PBEsol run on In2Au (Fm-3m), under uniaxial strain of -0.75% in the [110] direction finished: computed VBM–CBM gap = 0.00 eV [experiment: unstrained In2Au (Fm-3m): band gap 0 eV (a metal, no gap)]
sX-LDA run on AlCoNbLi (P4_2/mmc) finished: net spin moment = 0.18 μB per atom
r2SCAN run on IrCaO4 (P2_1/c), (010) surface plane, 7.7 Å thick film finished: surface ionization potential = 5.21 eV
r2SCAN+rVV10 run on CuGaSnSe4 (I-4), at 600 K finished: upper cut-off frequency enclosing 50% of the integrated spectral thermal conductivity κ(ω) = 35 1/cm, upper cut-off frequency enclosing 90% of the integrated spectral thermal conductivity κ(ω) = 61 1/cm
r2SCAN run on Ir5Ru (Cmmm) finished: bulk modulus K = 374 GPa
r2SCAN run on ScMn3Ba4O12 (R-3m), (0001) surface plane, top layer 3 O, then Ba and Mn finished: work function Φ = 4.64 eV
r2SCAN run on SrCsP (Pnma) finished: theoretical density = 3.92 g/cm^3, formation energy ΔE_cp relative to the most competing phases = 30 meV/atom, atomization energy per atom = 2.84 eV per atom
r2SCAN run on hafnium(IV) fluoride (P2_1/c) finished: electron effective mass along the b axis = 2.1 m₀, a-axis electron effective mass = 2.3 m₀, m_e* (⊥ ab) = 5.1 m₀
r2SCAN run on Cu2InS3 (Fdd2) (remark: without scattering by electrons; metallic, and in good metals electrons carry most of the heat; the lattice part leaves out scattering by electrons, so may be too high) finished: isotopically pure average lattice thermal conductivity at 300 K (r2SCAN, BTE) = 10.85 W m⁻¹ K⁻¹
r2SCAN run on Os2AcSi2 (I4/mmm) finished: Ac-6d N(E_F) per eV per Ac atom = 0.37, Ac-5f N(E_F) per eV per Ac atom = 0.080, Os-5d N(E_F) per eV per Os atom = 0.38, Si-3p N(E_F) per eV per Si atom = 0.12
r2SCAN run on Ca2H3Br (P-3m1), at T = 300 K finished: lattice thermal conductivity including grain-boundary scattering (100 nm grains) = 1.8 W m⁻¹ K⁻¹, lattice heat diffusivity = 1.2 mm²/s, isochoric heat capacity per unit volume = 1.74 MJ/(m³ K), anharmonic phonon line width in % of frequency (heat-capacity-weighted average) = 6.0
HSE06 run on zincite (zinc(II) oxide), N_O defect finished: FWHM at 300 K of the luminescence from hole capture by a centre of charge -1 = 0.49 eV
rSCAN run on Ag2LaSrP2 (P-3m1) finished: volume per atom = 23.0 Å3/atom
r2SCAN run on Ge2OF5 (C2/m) finished: high-frequency dielectric constant ε_∞ = 2.83, ε_ion = 35.0, refractive index (RI) = 1.68, optical birefringence = 0.053, normal-incidence reflectance below the band gap = 0.065, electronic part of the polarisability (α_el) = 8.25 Å³ per formula unit
r2SCAN+U run on HgCuAg2F6 (P2_1/c) finished: nearest-neighbour Cu–F distance = 1.92 angstrom, nearest-neighbour Hg–F distance = 2.11 angstrom, nearest-neighbour Ag–F distance = 2.41 angstrom
r2SCAN run on Al5As3Se3 (Pmm2) finished: mean Al on-site force constant = 166 N/m, mean As on-site force constant = 182 N/m, mean Se on-site force constant = 129 N/m